{"compound": "GeAs2Se5", "space_group": "P2, #3", "method": "r²SCAN+rVV10", "calculated direct band gap [eV]": 1.15}
{"compound": "SrAuIn", "space_group": "Pnma", "method": "DFT-r2SCAN", "average volume per atom [A^3/atom]": 26}
{"compound": "thortveitite-type Mg2As2O7", "space_group": "C2/m", "method": "DFT-r2SCAN", "m_e* (26° from [001]) [mₑ]": 0.38, "effective electron mass at 26° to the a* axis [mₑ]": 0.46, "b-axis electron effective mass [mₑ]": 0.47}
{"compound": "Ca2Pt4Al3Si", "space_group": "P-4m2, #115", "system": "point defect Sn_Al (5-fold site), 1 out of 12", "method": "DFT-r2SCAN", "substitution energy [eV]": 1.0}
{"compound": "Ru2ZnSi", "space_group": "Cmcm, #63", "method": "DFT-r2SCAN", "shear modulus μ [GPa]": 81.2, "Young modulus [GPa]": 216, "Poisson ratio (ν)": 0.33, "density [g/cm^3]": 9.17, "modulus of hydrostatic compression [GPa]": 202, "universal anisotropy index A^U": 1.5}
{"compound": "Lu2O2(O2)", "space_group": "C2/m, #12", "method": "DFT-r2SCAN", "average volume per atom [A^3/atom]": 12}
{"compound": "Zn2SiTe4", "space_group": "I-42m, #121", "method": "DFT-r2SCAN", "enthalpy of formation [eV/atom]": -0.4}
{"compound": "Mg3Ag4", "space_group": "I4/mmm", "system": "(101) surface, ending in half a plane of Mg over Mg and Ag", "method": "DFT-r2SCAN", "mean in-plane tensile surface stress [N/m]": 1.4}
{"compound": "MgZn5S3Te3", "space_group": "P3m1, #156", "system": "point defect Zn_Te^{0} (site 3 of 3), 36-site supercell", "method": "DFT-HSE06", "calculated largest eigenvalue gap in the neighborhood of the Fermi level [eV]": 0.253, "calculated HOMO-LUMO gap [eV]": 0.000, "total spin moment per cell [Bohr magnetons]": 1.986, "max. atomic spin moment m_s [Bohr magnetons]": 0.234}
{"compound": "LaSc2NS2", "space_group": "P-3m1, #164", "method": "DFT-PBEsol", "lowest zone-center optical phonon frequency (negative if imaginary) [cm^-1]": 108.6}
{"compound": "MoV2S6", "space_group": "R-3, #148", "method": "PBEsol+DMFT", "largest long-lived d-shell local moment in the paramagnetic state [Bohr magnetons]": 0.350, "maximum equal-time d-shell moment [Bohr magnetons]": 1.847, "QP mass enhancement": 1.308}
{"compound": "dolomite-type BaSn(BO3)2", "system": "electrons in the conduction band", "method": "HSE06 + spin-orbit coupling", "highest power factor normalised by the relaxation time at room temperature [×10¹⁰ W/(m K² s)]": 3.8, "highest power factor normalised by the relaxation time at 600 K [×10¹⁰ W/(m K² s)]": 12, "highest power factor normalised by the relaxation time at 900 K [×10¹⁰ W/(m K² s)]": 22}
{"compound": "Mn2SnF6", "space_group": "P-31m", "method": "r²SCAN+U", "shear modulus μ [GPa]": 19.7, "Young modulus [GPa]": 53.8, "Poisson ratio (ν)": 0.36, "density [g/cm^3]": 4.20, "modulus of hydrostatic compression [GPa]": 60.9, "universal anisotropy index A^U": 1.4}
{"compound": "V2C/AlGaSb2(110) contact", "method": "DFT-r2SCAN", "interfacial energy [J/m^2]": 1.43}
{"compound": "Nb3S5", "space_group": "P1, #1", "method": "HSE06 + spin-orbit coupling", "ratio of electrical conductivity to relaxation time along the highest-conductivity axis at room temperature without doping [×10¹⁸ per Ω m s]": 7.1, "ratio of electrical conductivity to relaxation time along the highest-conductivity axis at 600 K without doping [×10¹⁸ per Ω m s]": 11, "ratio of electrical conductivity to relaxation time along the highest-conductivity axis at 900 K without doping [×10¹⁸ per Ω m s]": 14, "undoped σ/τ along the second-best conducting axis at room temperature [×10¹⁸ per Ω m s]": 5.5, "undoped σ/τ along the second-best conducting axis at 600 K [×10¹⁸ per Ω m s]": 8.9, "undoped σ/τ along the second-best conducting axis at 900 K [×10¹⁸ per Ω m s]": 13}
{"compound": "Mg6Pd5Cu", "space_group": "Immm, #71", "method": "DFT-r2SCAN", "Pd 4d contribution to N(E_F) in states per eV per Pd atom": 0.19, "Cu 3d contribution to N(E_F) in states per eV per Cu atom": 0.081}
{"compound": "In2Se3 (indium sesquiselenide)", "space_group": "Imm2, #44", "system": "point defect Se_In", "method": "DD-RSH-CAM", "(1+/0) donor level above the valence band [eV]": 0.30, "(1+/0) donor level below the conduction band [eV]": 1.15, "(0/1-) acceptor level above the valence band [eV]": 0.53, "(0/1-) acceptor level below the conduction band [eV]": 0.92}
{"compound": "EuRu4Sb12", "space_group": "Im-3", "method": "B3LYP", "unit cell dimension a [Å]": 9.458, "measured": "a = 9.282 Å (X-ray diffraction)"}
{"compound": "Pb2CaSbBr2Cl", "space_group": "P4/mmm, #123", "method": "DFT (LDA)", "enthalpy of formation [eV/atom]": -1.1}
{"compound": "AgSnSe2", "space_group": "R-3m", "method": "DFT-r2SCAN", "N(E_F) with SOC [per eV per atom]": 0.24}
{"compound": "Ga4GeO8(001) [C2/m]/AgAlTe2(110) [I-42d] stack", "method": "r²SCAN+rVV10", "interfacial work of separation [J/m^2]": 1.22, "minimum interfacial distance [Å]": 1.78, "dipole-induced potential shift at the interface [eV]": 0.63}
{"compound": "VNi2Si2", "space_group": "I4/mmm, #139", "method": "r²SCAN+SOC", "net spin moment [Bohr magnetons per atom]": 0.2}
{"compound": "Rb2TeSe2", "space_group": "Cmc2_1, #36", "method": "r²SCAN and r²SCAN+rVV10", "remark": "signs depend on the cell's orientation", "ionic contribution to the clamped EO tensor element r33 [pm/V]": 14.9, "ionic contribution to the clamped EO tensor element r51 [pm/V]": 12.8, "ionic contribution to the clamped EO tensor element r13 [pm/V]": 12.2, "ionic contribution to the clamped EO tensor element r42 [pm/V]": 1.42, "ionic contribution to the clamped EO tensor element r23 [pm/V]": 0.05}
{"compound": "La2CoPt", "space_group": "Amm2, #38", "method": "r²SCAN + spin-orbit coupling", "orbital moment of Co for c-axis magnetisation [Bohr magnetons]": 0.073, "cobalt orbital moment m_orb for S ∥ a [Bohr magnetons]": 0.072}
{"compound": "BaSbSe2F", "space_group": "P-1", "system": "(012) surface, ending in SbSe (out of SbSe2) over Se (out of SbSe2) and Ba", "method": "r²SCAN+rVV10", "mean in-plane tensile surface stress [N/m]": 0.1}
{"compound": "PrPdP", "space_group": "P6_3/mmc, #194", "system": "electrons in the conduction band", "method": "r²SCAN + spin-orbit coupling", "remark": "The undoped crystal's own electrons and holes change the coefficient by 10 μV/K or more up to 10²¹ per cm³ at 300 K, up to 10²¹ at 600 K and up to 10²¹ at 900 K, and the second set's often at heavier doping and lower temperature too. Those values hang on the overlap, and on giving electrons and holes the same relaxation time. r2SCAN can close a real gap. In the DFT code and without spin-orbit coupling, HSE06 gives these bands no gap", "Seebeck coefficient S at T = 600 K and doping concentration 1e+18 cm⁻³ [μV K⁻¹]": -10, "Seebeck coefficient S at T = 600 K and doping concentration 1e+19 cm⁻³ [μV K⁻¹]": -10, "Seebeck coefficient S at T = 600 K and doping concentration 1e+20 cm⁻³ [μV K⁻¹]": -10, "Seebeck coefficient S at T = 600 K and doping concentration 1e+21 cm⁻³ [μV K⁻¹]": -13}
{"compound": "In6P3AsSb2", "space_group": "P3m1, #156", "system": "-1% uniaxial strain parallel to [1-100]", "method": "DFT-PBEsol", "average volume per atom [A^3/atom]": 29}
{"compound": "ZrNiSi", "space_group": "P-62m, #189", "method": "DFT-PBEsol", "electronic density of states near the Fermi level (within about 0.2 eV) [states/eV per atom]": 0.537, "arithmetic mean of the Voigt and Reuss shear moduli [GPa]": 84.79, "isotropic Young's modulus in the Voigt–Reuss–Hill (VRH) scheme [GPa]": 218.8, "elastic stiffness c11 [GPa]": 250.6, "elastic stiffness c12 [GPa]": 133.8, "elastic stiffness c13 [GPa]": 127.7}
{"compound": "Cd3Mn2Te5", "space_group": "I-4m2, #119", "method": "r²SCAN+rVV10", "average Bader volume per Cd atom [Å³]": 24.3, "average Bader volume per Mn atom [Å³]": 17.4, "average Bader volume per Te atom [Å³]": 44.5}
{"compound": "ScRhBi2", "space_group": "P4/nmm", "method": "DFT-r2SCAN", "V_zz(Sc) [×10²¹ V/m²]": -0.11, "asymmetry parameter η of the Sc EFG tensor": 0.51, "size of the Sc NMR quadrupolar coupling C_Q [MHz]": 0.593, "frequency of the uppermost Sc NQR line [MHz]": 0.124}
{"compound": "Y5PTe5", "space_group": "C2/m, #12", "method": "r²SCAN+rVV10", "R at λ = 450 nm [%]": 30, "R at λ = 550 nm [%]": 24, "R at λ = 633 nm [%]": 22, "R at λ = 650 nm [%]": 21}
{"compound": "La0.5Hf0.28Pb0.22O1.53 glass", "method": "r²SCAN with HSE06's shift", "remark": "a learned potential made the glass", "calculated optical band gap (Tauc) [eV]": 3.43, "real part of the refractive index at 633 nm": 2.177}